Cs2FeCr(CN)6 in Fm-3m
functional: r²SCAN
local magnetic moment on Fe: 0.06 μB
local magnetic moment on Cr: 1.59 μB

Ba₂SiS₄ (barium orthothiosilicate) in Pnma, (001) slab, top layer Ba, then 2 S, BaS₂, Si, Si and BaS
functional: r2SCAN+rVV10
isotropic surface stress f (tensile positive): 0.3 N/m

FeWV₆ in Amm2, -0.5% (001) biaxial strain
functional: r2SCAN+rVV10
near-Fermi-level density of states (DOS, window half-width ≈ 0.2 eV): 1.077 states/eV per atom
strain-induced change in total energy: 0.584 meV/atom
mean biaxial stress (tension positive): -1.138 GPa

ordered RuGa₀.₅Al₀.₅ in P4/mmm
functional: vdW-DF-cx
frequency of the lowest Γ-point optical mode (negative values denote imaginary frequencies): 145.5 cm-1

SnU₃Rb₄S₁₂ in Im-3m
functional: r2SCAN+rVV10 shifted to the HSE06 gap
static refractive index n(0): 3.51
optical dielectric constant: 12.3
refractive index at 589 nm: 2.15
E_onset (direct absorption, α = 1/μm): 1.09 eV
computed optical absorption onset relative to Eg: 0.03 eV
E_onset (direct absorption, α = 10/μm): 1.13 eV

ZnS in P3m1, -0.5% biaxial strain in the (10-10) plane
functional: PET-OMAD-S+D3(BJ) (machine-learned potential)
remark: without LO-TO splitting
maximum zone-center phonon frequency (no LO-TO splitting): 355 cm-1
lab value: unstrained ZnS (F-43m): highest zone-centre phonon = 277 cm⁻¹ (Raman scattering at room temperature)

Ga₂RhY in Cmcm
functional: r²SCAN
resistivity–mean free path product along the worst axis: 12.9 ×10⁻¹⁶ Ω m²

Mn2PtO6 in Pbcn
functional: r2SCAN+U
computed Eg^dir: 1.14 eV

Mn₂CN in P-6m2
functional: r²SCAN
bulk modulus B: 182 GPa

In₂S₃ (diindium trisulfide) in I4₁/amd, sulfur self-interstitial (Sᵢ)
functional: HSE06
charge-state transition level (3+/2+) referenced to the VBM: 0.17 eV
charge-state transition level (3+/2+) under the CBM: 1.70 eV
charge-state transition level (2+/+) referenced to the VBM: 1.26 eV
charge-state transition level (2+/+) under the CBM: 0.60 eV
charge-state transition level (+/0) referenced to the VBM: 1.33 eV
charge-state transition level (+/0) under the CBM: 0.54 eV

FeMn₂Ti₃ in P4/mmm
functional: r²SCAN
unscreened Drude plasma energy: 4.60 eV
minimum unscreened ħω_p over polarizations: 4.16 eV
lowest plasmon frequency: 9.89 eV
total solar absorptance of an opaque surface: 43 %
visible light transmittance of a 10 nm film: 26 %
bandwidth of hyperbolic dispersion: 0.00 eV

HfO₂(001) (Pbca)/CsCuO(100) heterojunction
functional: r2SCAN+rVV10 with HSE06 band edges
Ev(HfO₂) - Ev(CsCuO): -3.33 eV
Ec(HfO₂) - Ec(CsCuO): 0.492 eV

TiCoCu in I4mm
functional: TM
near-Fermi-level density of states (DOS, window half-width ≈ 0.2 eV): 0.696 states/eV per atom
average band velocity magnitude at EF: 2.316 10⁵ m/s
spin polarisation of the electronic states near the Fermi level: -43.90 %
largest on-site spin moment: 0.914 μB

InCu₂Ho₂ in P4/mbm
functional: r²SCAN
imaginary part of the interband dielectric function at 0.5 eV: 54
imaginary part of the interband dielectric function at 0.75 eV: 31
imaginary part of the interband dielectric function at 1 eV: 36
imaginary part of the interband dielectric function at 1.25 eV: 29
imaginary part of the interband dielectric function at 1.5 eV: 19
imaginary part of the interband dielectric function at 2 eV: 16

MnHg₃O₂F₆ in P-3m1
functional: r2SCAN+U+rVV10
EFG asymmetry (Mn): 0.00
Vzz at the O nucleus: -10.5 ×10²¹ V/m²
EFG asymmetry (O): 0.00

Li2ZnGeTe4 in I-42m
functional: PBEsol
electron effective mass m*: 0.21 m0